Calculated properties

r2SCAN+rVV10 gives Fr2Pa2S5 [Cmce] a valence band edge splitting ΔE_v between spin channels of 1.68 eV and a spin splitting between the conduction band edges of 0.00 eV. r²SCAN gives CaCrGe3 [P63/mmc] a 400–700 nm absorption cross section per volume of a sphere in water in the small-particle limit of 8.7 μm²/μm³ and a 700–1350 nm absorption cross section per volume of a sphere in water in the small-particle limit of 1.9 μm²/μm³. PET-MAD-S 1.6 (machine-learned potential) gives AlGaSb2 [R3m] (1 + 1 superlattice) a volume per atom of 29.2 Å³/atom. r²SCAN gives AgSnGeS4 [Imma] a reflectance at 450 nm of 28 %, a reflectance at 550 nm of 28 %, a reflectance at 633 nm of 27 % and a reflectance at 650 nm of 27 %. r²SCAN gives Fe3Ga2La [P6/mmm] an E_f of -0.15 eV atom⁻¹. r2SCAN+rVV10 predicts that 52.4Ga2O3-28.6ZnO-6.3In2O3-12.7SnO2 glass (mol%) (remark: a learned potential made the glass) has a ⟨Z*⟩ of Ga of 2.93 e, a ⟨Z*⟩ of In of 3.26 e, a ⟨Z*⟩ of O of -2.00 e, a ⟨Z*⟩ of Sn of 4.00 e and a ⟨Z*⟩ of Zn of 2.14 e. r²SCAN gives HSbSrZn [P4/nmm] a 400–700 nm absorption cross section per volume of a sphere in water in the small-particle limit of 2.8 μm²/μm³ and a 700–1350 nm absorption cross section per volume of a sphere in water in the small-particle limit of 0.03 μm²/μm³. HSE06 gives CaO5TiV [C2/c] an electronic part of the relative permittivity (ε_el) of 4.68, an index of refraction of 2.16, a birefringence magnitude of 0.106, a reflectivity below the band gap of 0.135 and an electronic polarisability of 12.9 Å³ per formula unit. r2SCAN with hybrid band edges predicts that amorphous Hf0.5Si0.5O1.22N0.52 on GaN (remark: a learned potential made the glass) has a valence band offset (barrier for holes from the semiconductor into the insulator) of 0.135 eV. r2SCAN+rVV10 gives 63.9In2O3-36.1SnO2 glass (mol%) (remark: a learned potential made the glass; this method failed its lab check; its conductivities tend to be low) a κ at 300 K in the Allen-Feldman model of 0.756 W/m-K and a thermal diffusivity κ/(ρc) at 300 K of 0.311 mm²/s. r2SCAN+rVV10 gives cubic Cu3NbS4(110) deposited on tetragonal CuInS2(110) a W_sep of 0.738 J m-2 and a shortest interfacial contact distance of 2.19 Å. r²SCAN gives AuTa [Cmme] a density of electronic states g(E) within roughly 0.2 eV on either side of the Fermi level of 0.665 states/eV per atom and an average electron speed at the Fermi level of 5.066 10⁵ m/s. r2SCAN+SOC gives a (001) slab of Cu3Pd4Sn2 [C2/m] (15.9 Å thick layer) a theoretical energy band gap of 0.00 eV. r²SCAN gives a (012) slab of C2HfTa2 [Fddd] an E_surf of 2.50 J m-2. r2SCAN+U gives SrBiCoSbO6 [Pc] a theoretical smallest valence-to-conduction band separation at the same k-point of 3.28 eV. r²SCAN predicts that Fe3Ni5 [Cmmm] has an elastic tensor component C44 of 131 GPa, an elastic tensor component C55 of 136 GPa and an elastic tensor component C66 of 131 GPa. r2SCAN+U predicts that MgV4O10·4H2O [P-1] has an average Bader volume of Mg of 4.6 Å³, an average Bader volume of V of 7.8 Å³, an average Bader volume of O of 17.1 Å³ and an average Bader volume of H of 2.1 Å³. r2SCAN+rVV10 gives CaIrSr3 [C2/c] an unscreened plasma frequency of 2.54 eV, a r.m.s. Fermi speed of 4.33 ×10⁵ m/s, a ρ_0 × λ of 34.3 ×10⁻¹⁶ Ω m², a lowest plasma frequency ω_p of 2.22 eV, a largest intraband plasma frequency of 3.00 eV and a ρλ product along the best axis of 25.2 ×10⁻¹⁶ Ω m². r2SCAN+rVV10 predicts that amorphous Si32Ge29Se39 (remark: a learned potential made the glass) has a harmonic phonon specific heat at 100 K of 0.227 kJ/(kg K), a harmonic phonon specific heat at 150 K of 0.291 kJ/(kg K), a harmonic phonon specific heat at 200 K of 0.329 kJ/(kg K), a harmonic phonon specific heat at 250 K of 0.353 kJ/(kg K), a harmonic phonon specific heat at 300 K of 0.368 kJ/(kg K) and a harmonic phonon specific heat at 400 K of 0.385 kJ/(kg K). r2SCAN+rVV10 gives 45SnO2-21.7In2O3-19.4Al2O3-14Ga2O3 glass (mol%) (remark: a learned potential made the glass) a harmonic phonon specific heat at 500 K of 0.518 kJ/(kg K) and a harmonic phonon specific heat at 600 K of 0.537 kJ/(kg K). Measurements on Br2Pb (Pnma) find a volume of 30.32 Å³/atom (diffraction). PBEsol predicts that cotunnite-type Br2Pb has a volume per atom of 29.8 Å³/atom. r2SCAN+U gives Ba2CoF6 [I4/mmm] a site-averaged Co spin moment (incl. induced contributions) of 3 μ_B. LDA predicts that MgNZr3 [Pm-3m] has an E_f of -0.92 eV atom⁻¹. r2SCAN+rVV10 with HSE06 band edges predicts that potassium on the barium site in Ba6S2SeTe3 [C2/m] (Wyckoff 8j, x = 0.25, y = 0.33, z = 0.73) (remark: further charges may be stable) has an emission FWHM at 300 K for electron capture in charge state 0 of 0.31 eV. r²SCAN predicts that O12Ru2Sr6Zn [C2/m] has an average Bader volume of Sr of 16.5 Å³, an average Bader volume of Zn of 8.0 Å³, an average Bader volume of Ru of 9.4 Å³ and an average Bader volume of O of 13.7 Å³. r²SCAN gives Co6FeZr2 [C2/m] an E_f of -0.15 eV atom⁻¹. r²SCAN predicts that C4TaZr4 [I4/m] has an elastic tensor component C16 of -2.3 GPa. r²SCAN predicts that CoFeZr2 [P4/mmm] has a volume per atom of 16.4 Å³/atom. HSE06 predicts that As4Ba3Si2 [C2/c] has a theoretical energy band gap of 1.35 eV. HSE06 gives CoMoSi [P4/nmm] an E_f of -0.24 eV atom⁻¹. r²SCAN gives Ag6Cu [Fmmm] a volume per atom of 16.5 Å³/atom. LDA predicts that ordered Zn0.25Hg0.75Te0.25Se0.75 [Cm] has a softest optical mode frequency at q = 0 (negative if unstable) of 23.34 cm^-1.